First-principles data

ordered BaTe$_{0.2}$Se$_{0.8}$(010) in Immm, orthorhombic, Ba$_{5}$TeSe$_{4}$-terminated, with Ba$_{5}$TeSe$_{4}$ beneath, from the bulk band edges by hybrid DFT (HSE06) -> surface electron affinity χ 2.21 eV
Ga$_{4}$Se$_{3}$ (gallium selenide) in Pnnm, orthorhombic by vdW-DF-cx -> net magnetic moment μ 0.00 μ_B/atom
ScHf$_{3}$As$_{4}$ (scandium hafnium arsenide) in I4/mmm, tetragonal by DFT (r2SCAN) -> optical absorption per unit volume of a small spherical particle in water between 400 and 700 nm 16 μm²/μm³, optical absorption per unit volume of a small spherical particle in water between 700 and 1350 nm 13 μm²/μm³
SrAg2Se2 in P-3m1 by B3LYP -> calculated minimum direct energy gap 1.835 eV
BaBe$_{2}$Cl$_{6}$ (barium beryllium chloride) in C2/c, monoclinic by r2SCAN+rVV10 shifted to the HSE06 gap -> photon energy at which the direct absorption coefficient reaches 1 μm⁻¹ 6.64 eV, calculated optical absorption onset relative to E$_{g}$ 0.41 eV, photon energy at which the direct absorption coefficient reaches 10 μm⁻¹ 7.23 eV, optical absorption coefficient for vertical transitions at a wavelength of 589 nm 0.00 per μm, ideal PCE at 0.5 μm absorber thickness (direct transitions only) 0.0 %
alpha-sodium cobalt(II) phosphate by hybrid DFT (HSE06) -> calculated E$_{gap}$ 4.94 eV
C$_{4}$H$_{8}$MnN$_{2}$O$_{6}$ in C2/c, monoclinic by r2SCAN+U+rVV10 -> net magnetic moment μ 0.00 μ_B/atom
Ca$_{2}$Pd$_{4}$AuSb$_{3}$ (calcium palladium gold antimonide) in P$\bar{4}$m2, tetragonal by DFT (r2SCAN) -> 450 nm reflectance 40 %, 550 nm reflectance 51 %, 633 nm reflectance 58 %, 650 nm reflectance 60 %
beta-beryllium monoxide, -2% uniaxial strain along [110] by DFT (LDA) -> lowest zone-center optical phonon frequency (negative if imaginary) 175.8 cm⁻¹
Hf$_{3}$SnSe$_{8}$ (hafnium tin selenide) in P2/m, monoclinic, two-dimensional (2D) nanosheet, 2 layers by r2SCAN+rVV10 -> valence band maximum below the vacuum level 6.04 eV
NdSb(100) on top of YBO$_{3}$(100) by r2SCAN+rVV10 -> shortest interatomic distance across the interface 2.51 Å, interface dipole barrier 1.48 eV
Y$_{8}$ZnAs$_{3}$Te$_{4}$ in R$\bar{3}$m, rhombohedral by r2SCAN+rVV10 -> 450 nm reflectance 32 %, 550 nm reflectance 26 %, 633 nm reflectance 23 %, 650 nm reflectance 24 %
Sr-Pt-In compound SrPtIn in Pnma, orthorhombic by DFT (r2SCAN) -> net magnetic moment μ 0.00 μ_B/atom
MnS$_{2}$ (manganese disulphide) in R$\bar{3}$m, rhombohedral, two-dimensional (2D) nanosheet, 2 layers by rVV10 -> energy of cleavage 0.33 J/m²
Ca₂CoWO₆ in P2₁/c, spins ferromagnetic by DFT (PBEsol) -> mean atomic volume 11.3 A^3/atom; vs experiment: Ca2CoWO6 (P21/c): volume 11.67 Å³/atom (diffraction)
CaCuMgF6 in P-31c by DFT (r2SCAN) -> hydrostatic pressure coefficient of the energy gap -7.6 meV/GPa, calculated bandgap volume deformation potential α$_{V}$ 0.60 eV, calculated volume deformation potential of the minimum direct band gap 0.58 eV, normalized volume derivative of the magnetic moment, (V/M)(dM/dV) 0.00, hydrostatic bulk modulus 79.3 GPa
KPaPuS$_{4}$ (potassium protactinium plutonium sulfide) in Imma, orthorhombic by hybrid DFT (HSE06) -> calculated E$_{gap}$ 1.77 eV
Ba$_{4}$LaSn$_{3}$O$_{12}$ (barium lanthanum tin oxide) in Im$\bar{3}$m, cubic by DFT (r2SCAN) -> ω$_{p}$ 1.07 eV, rms electron group velocity at E$_{F}$ 1.20 ×10⁵ m/s, electrical resistivity times electron MFP 53.1 ×10⁻¹⁶ Ω m², current spin polarization -100 %
BiFeO$_{3}$ (bismuth iron oxide) in C2/c, monoclinic by r2SCAN+U -> V$_{zz}$ at the Bi nucleus -39.5 ×10²¹ V/m², EFG asymmetry (Bi) 0.24, absolute value of eQV_zz/h at the bismuth nucleus 403 MHz, Bi NQR frequency ν$_{NQR}$ (highest line) 66.9 MHz
Ca3In in P63/mmc by DFT (r2SCAN) -> average interband ε₂ between 800 and 2500 nm 26
amorphous Si58La30Ca12 oxide by r2SCAN+rVV10 (remark: a learned potential made the glass) -> mean Born effective charge of calcium 2.42 e, mean Born effective charge of lanthanum 3.97 e, mean Born effective charge of oxygen -1.93 e, mean Born effective charge of silicon 3.19 e
Ti-Mn-Rh compound TiMnRh$_{2}$ in P4/mmm, tetragonal, (110) face, 6.5 Å film by PBEsol+DMFT -> largest local d moment surviving at long times in the paramagnet 4.048 Bohr magnetons, largest unscreened (instantaneous) d-shell local moment 4.134 Bohr magnetons
Na2Li2PdO4 in C2/m by DFT (r2SCAN) -> Li–O nearest-neighbor distance 1.86 Å, Pd–O nearest-neighbor distance 2.05 Å, Na–O nearest-neighbor distance 2.39 Å
Cs$_{2}$CaCdP$_{2}$ (cesium calcium cadmium phosphide) in P$\bar{4}$m2, tetragonal by r2SCAN+rVV10 -> distance to the convex hull 0.0 meV/atom, cohesion energy 2.82 eV/atom, mass density 4.29 g/cc
La5CoSn in P4/mmm, -1.2% biaxial strain in the (001) plane by DFT (r2SCAN) -> DOS within ~0.2 eV of E$_{F}$ 1.140 states/eV per atom, total energy per atom referenced to zero strain 2.356 meV/atom, mean in-plane normal stress in the tension-positive convention -0.896 GPa
BiMoN3 in Cmcm, -2% biaxial strain in the (001) plane by PET-OMat-S (machine-learned potential) (remark: without LO-TO splitting) -> highest phonon wavenumber at q = 0 (without LO–TO splitting) 843 cm⁻¹
tetragonal Li₃PuN₃ in I4/mmm by DFT (r2SCAN) -> saturation magnetisation μ_0M_s 0.14 T, DOS spin polarization at E$_{F}$ 100 %
CoAsS (cobalt arsenide sulfide) in Pmn2$_{1}$, orthorhombic by DFT (r2SCAN) -> K$_{0}$ 141 GPa
amorphous Se-Ge-S (39 at.% Ge and 8 at.% S, balance Se) by r2SCAN+rVV10 (remark: a learned potential made the glass) -> harmonic heat capacity at 500 K 0.335 J/(g K), harmonic heat capacity at 600 K 0.337 J/(g K)
ErTi$_{3}$N$_{4}$ (erbium titanium nitride) in P6$_{3}$/mmc, hexagonal by DFT (PBEsol) -> net magnetic moment μ 0.30 μ_B/atom
BaLa5Te6 in C2/m by r2SCAN+rVV10 -> rigidity modulus 25.3 GPa, E 65.7 GPa, Poisson's ratio (μ) 0.30, mass density 6.33 g/cc, hydrostatic bulk modulus 55.2 GPa, universal elastic anisotropy index 4.4
Sr$_{2}$Au$_{4}$InSi$_{3}$ (strontium gold indium silicide) in P$\bar{4}$m2, tetragonal by DFT (r2SCAN) -> density of states at the Fermi energy 0.37 per eV per atom